Task: estimate the DFT-r2SCAN result for La$_{5}$Si$_{3}$P (P6$_{3}$/mcm, hexagonal).
Answer: R at λ = 450 nm 44 %, R at λ = 550 nm 46 %, R at λ = 633 nm 43 % and R at λ = 650 nm 43 %

Q: What does DFT-r2SCAN give for Pa$_{5}$Zr (C2/m, monoclinic)?
A: The bare Drude plasma energy is 4.84 eV, the lowest principal unscreened plasma frequency is 3.79 eV, the lowest bulk plasmon energy is 14.28 eV, the LSPR quality factor −ε′/ε″ (λ = 633 nm) is 0.68, the opaque-surface solar absorptance α$_{sol}$ is 24 % and the fraction of daylight transmitted by a 10-nm-thick film is 12 %.

Q: What does r2SCAN+rVV10 give for BaZn$_{3}$Sb$_{3}$ (P6$_{3}$/m, hexagonal)?
A: The average imaginary part of the interband relative permittivity (800–2500 nm) is 10.

Task: estimate the SevenNet-0 (machine-learned potential) result for Sc$_{3}$Mn$_{2}$Pd (P4/mmm, tetragonal) (remark: doubtful: it relaxed to a cell whose proportions differ from the given one's by over 8%).
Answer: lowest optical-branch frequency at the BZ center (negative for an imaginary mode) 50.17 1/cm

Q: What does r2SCAN+rVV10 give for CaTc$_{2}$O$_{8}$ (P-3m1, trigonal)?
A: The energy above the convex hull is 11 meV atom⁻¹, the cohesive energy is 5.42 eV per atom and the ρ$_{calc}$ is 3.58 g/cm^3.

When unstrained BaGeO3 (hexagonal) is measured, the refractive index is 1.678 (at 589 nm, least principal value).
Q: What does DFT-r2SCAN give for BaGeO3 (R-3) (-0.5% biaxial strain in the (11-20) plane)?
A: The lowest optical-branch frequency at the BZ center (negative for an imaginary mode) is 99.48 1/cm, the orientationally averaged electronic relative permittivity ε$_{r}$,∞ is 3.856 and the polarization-averaged long-wavelength refractive index is 1.964.

Q: What does DFT-r2SCAN give for CdIn$_{2}$HfN$_{4}$ (I-42m, tetragonal)?
A: The volume per atom is 16 Å³/atom.

Task: estimate the r2SCAN+rVV10 result for C$_{18}$H$_{8}$N$_{4}$Se$_{2}$Te$_{2}$ (P-1, triclinic).
Answer: interband part of Im ε(ω) at a photon energy of 0.5 eV 2.5, interband part of Im ε(ω) at a photon energy of 0.75 eV 0.80, interband part of Im ε(ω) at a photon energy of 1 eV 0.55, interband part of Im ε(ω) at a photon energy of 1.25 eV 1.2, interband part of Im ε(ω) at a photon energy of 1.5 eV 7.6 and interband part of Im ε(ω) at a photon energy of 2 eV 1.2

Task: estimate the r2SCAN + spin-orbit coupling result for holes in Cs$_{3}$Ta(O$_{2}$)$_{4}$ (cesium tetraperoxotantalate) (I-42m, tetragonal) (remark: The holes are so heavy that they may hop rather than move in bands, which the calculation assumes).
Answer: maximum PF/τ at 300 K 7.3 ×10¹⁰ W/(m K² s), maximum PF/τ at 600 K 7.1 ×10¹⁰ W/(m K² s) and maximum PF/τ at 900 K 6.2 ×10¹⁰ W/(m K² s)

Q: What does r2SCAN with HSE06 band edges give for B incorporated on the Ge sublattice in CaMgGe (Pnma, orthorhombic) (under the most favorable growth conditions for the defect)?
A: The formation energy with the Fermi level at midgap is 1.60 eV.

Q: What does DFT-r2SCAN give for Ba$_{5}$Ga (P4/mmm, tetragonal)?
A: The Ba–Ga nearest-neighbor distance is 3.52 Å and the distance between nearest barium atoms is 3.78 Å.

Task: estimate the HSE06 + spin-orbit coupling result for the In$_{0.1875}$Al$_{0.375}$Ga$_{0.4375}$N/GaN heterojunction grown on GaN(0001) (remark: this method failed a lab check: barrier for holes).
Answer: hole barrier from In$_{0.1875}$Al$_{0.375}$Ga$_{0.4375}$N into GaN -0.075 eV

Q: What does DFT-r2SCAN give for Ti$_{2}$Mo$_{2}$C$_{3}$ (C2/m, monoclinic)?
A: The Ti 3d PDOS at E$_{F}$ (states/eV/Ti atom) is 0.31, the Mo 4d PDOS at E$_{F}$ (states/eV/Mo atom) is 0.72 and the C 2p PDOS at E$_{F}$ (states/eV/C atom) is 0.099.

Q: What does PBEsol+DMFT give for Nb$_{2}$Ag (I4/mmm, tetragonal)?
A: The maximum PM-phase persistent d-shell moment is 0.095 μ_B, the largest unscreened (instantaneous) d-shell local moment is 1.749 μ_B and the m*/m$_{band}$ is 1.106.

Task: estimate the DFT-r2SCAN result for Ti$_{3}$V$_{2}$Zn (P4/mmm, tetragonal).
Answer: bare Drude plasma energy 1.80 eV, lowest bulk plasmon energy 15.52 eV, opaque-surface solar absorptance α$_{sol}$ 47 %, fraction of daylight transmitted by a 10-nm-thick film 24 %, width of the photon-energy range with hyperbolic dispersion 0.00 eV and average imaginary part of the interband relative permittivity (800–2500 nm) 33

Q: What does PBEsol ΔSCF, scaled to measurement give for Na$_{2}$Li$_{2}$Sr$_{2}$CaSi$_{2}$N$_{6}$ (P1, triclinic)?
A: The estimated lowest 4f→5d absorption energy of Ce³⁺ is 2.51 eV.